Calculated properties

* tetragonal Rb₂KWS₄ (I-42m): PET-MAD-S 1.6 (machine-learned potential) V/N 32 Å^3/atom
* RbNa2PbF8 (P2/m): r2SCAN energy above the convex hull 24 meV/atom, atomization energy per atom 3.49 eV atom⁻¹, theoretical density 4.04 g/cm³, ΔE_f with SOC -2.402 eV atom⁻¹
* orthorhombic Y₂B₄C (Immm): r2SCAN perceptual lightness L* 68, CIELAB a* (+ red, − green) 7, b* 1, CIELAB chroma 7
* trigonal TaNi₂P₂ (P-3m1): HSE06 calculated band gap E_g 0.0 eV
* orthorhombic NH₄W(N₂H₅)S₄ (Pnma): r2SCAN+rVV10 V/N 12 Å^3/atom; vs expt.: volume = 12.89 Å³/atom (298 K, diffraction)
* orthorhombic SrAg₃In (Imma): r2SCAN imaginary dielectric function ε_2 (interband only) at 3 eV 4.4, imaginary dielectric function ε_2 (interband only) at 5 eV 3.6
* monoclinic FePt₃Ga (C2/c): r2SCAN Fermi-level density of states g(E_F) in the presence of SOC 0.42 per eV per atom
* Mg2SiTe4 (I-42m): r2SCAN+rVV10 shifted to the HSE06 gap refractive index in the long-wavelength limit 2.46, high-frequency relative permittivity 6.07, 589 nm refractive index 2.67, long-wavelength birefringence 0.073, birefringence Δn at 589 nm 0.069, energy at which direct absorption first reaches 1 per micrometre 2.84 eV
* BIBO (BiB₃O₆): r2SCAN+D4 static k value 9; vs expt.: static permittivity = 13.8 (α, single crystal, 298 K, component eps33, constant stress)
* orthorhombic CsAgThSe₃ (Cmcm): r2SCAN+rVV10 centroid of the occupied Th 5f PDOS (E_VBM = 0) -1.01 eV, Se 4p orbital occupancy per atom 4.7, centroid of the occupied Se 4p PDOS (E_VBM = 0) -1.75 eV
* orthorhombic Nb₁₁W(001) surface (Immm), 9.8 Å film: HSE06 calculated band gap E_g 0.0 eV
* trigonal Mg₃La₃Cu₃As₅P (P31m): PBEsol average electron effective mass 0.44 m_0
* TbWN3 (P21/m): r2SCAN effective mass of holes at 9° to the ab-plane normal 0.49 m_0, effective mass of holes in the b direction 1.2 m_0, m_h* (9° from a) 4.9 m_0
* MgY2Ag (Fm-3m): PET-OMat-S (machine-learned potential) V/N 26 Å^3/atom
* orthorhombic Mn₂Au₃Al (Cmmm): r2SCAN maximum integrated spin magnetization within an atomic sphere 4.22 Bohr magnetons
* monoclinic Sc₆CN₂(001) surface (C2/m), top layer N, then Sc, Sc and N: r2SCAN work function φ 3.8 eV
* chalcopyrite Ga₂AsP: r2SCAN (remark: signs depend on the cell's orientation) ionic contribution to the Pockels coefficient r41 -0.66 pm/V, ionic contribution to the Pockels coefficient r63 -0.67 pm/V
* monoclinic BaBi₂O₄ (C2/m), Biᵢ center: HSE06 (3+/1+) thermodynamic transition level above the valence band edge 2.19 eV, (3+/1+) thermodynamic transition level below the conduction band edge 1.53 eV
* tetragonal In₂IrO₆ (P4₂/mnm): HSE06 largest absolute integrated magnetization in any Ir atomic sphere 0.42 Bohr magnetons
* tetragonal UPd₂Ge₂(001) surface (I4/mmm), top layer a half-occupied layer of U, then Ge: r2SCAN mean tensile surface stress (τ_11 + τ_22)/2 0.4 N/m
* rhombohedral TlSbF₆ (R-3m), electron carriers: r2SCAN + SOC (S²σ/τ)_max at room temperature 12 ×10¹⁰ W/(m K² s), (S²σ/τ)_max at T = 600 K 30 ×10¹⁰ W/(m K² s), (S²σ/τ)_max at T = 900 K 44 ×10¹⁰ W/(m K² s)
* tetragonal Zn₂TeSe (P-4m2), Bᵢ center: r2SCAN+rVV10 B binding energy (one added atom) -3.78 eV, V(host + one B atom) − V(host) 19.4 Å^3, ΔM_tot of the cell on adding one B atom 1 Bohr magnetons
* AgIn3Te4 (P-4m2): r2SCAN+rVV10 (remark: has imaginary modes; without LO-TO splitting) highest-frequency Γ mode without LO–TO splitting 188 cm-1
* C20H20Cu5N6O14 (P-1): r2SCAN+rVV10 Cu 3d orbital occupancy per atom 9.2, centroid of the occupied Cu 3d PDOS (E_VBM = 0) -2.22 eV, C 2p orbital occupancy per atom 2.6, centroid of the occupied C 2p PDOS (E_VBM = 0) -5.46 eV, O 2p orbital occupancy per atom 4.9, centroid of the occupied O 2p PDOS (E_VBM = 0) -4.21 eV
* triclinic SrY₂Si₃O₁₀ (P-1), Oᵢ center, in the growth that favours it most: r2SCAN with HSE06 band edges (remark: further charges may be stable) formation energy with the Fermi level at midgap 1.73 eV
* TeO₂ (100) [P4₁2₁2]/Mg₃Sb₂ (0001) [P-3m1] interface: r2SCAN+rVV10 ideal work of separation 1.31 J m⁻², shortest interfacial contact distance 1.95 Å, dipole potential step across the interface -0.135 eV
* orthorhombic MnFeAl (Pnma): r2SCAN ΔH_f -0.2 eV atom⁻¹
* RbTlI2 (P4/mmm): r2SCAN+rVV10 m* of holes parallel to the (001) plane 0.99 m_0, m_h* (∥ c) 0.91 m_0
* Mn2Pd3O8 (C2/m): r2SCAN+U mean phonon frequency ⟨ω⟩ for Mn atoms 187 cm-1, mean phonon frequency ⟨ω⟩ for Pd atoms 266 cm-1, mean phonon frequency ⟨ω⟩ for O atoms 455 cm-1
* trigonal Al₂Se₃ (P3m1): r2SCAN+rVV10 electron DOS effective mass 0.83 m_0, conduction band effective density of states N_c at room temperature 1.9e+19 cm⁻³, energy separation to the next conduction band 1.09 eV, hole mass 0.89 m_0, m_h* (DOS) 5.3 m_0, valence band effective density of states N_v at room temperature 3e+20 cm⁻³
* tetragonal Zn₄S₂SeTe (I-4): Stillinger-Weber (force field) (remark: without LO-TO splitting) highest-frequency Γ mode without LO–TO splitting 436 cm-1
* NiPtRhIrO6 (R3): r2SCAN+U calculated E_g (direct) 1.15 eV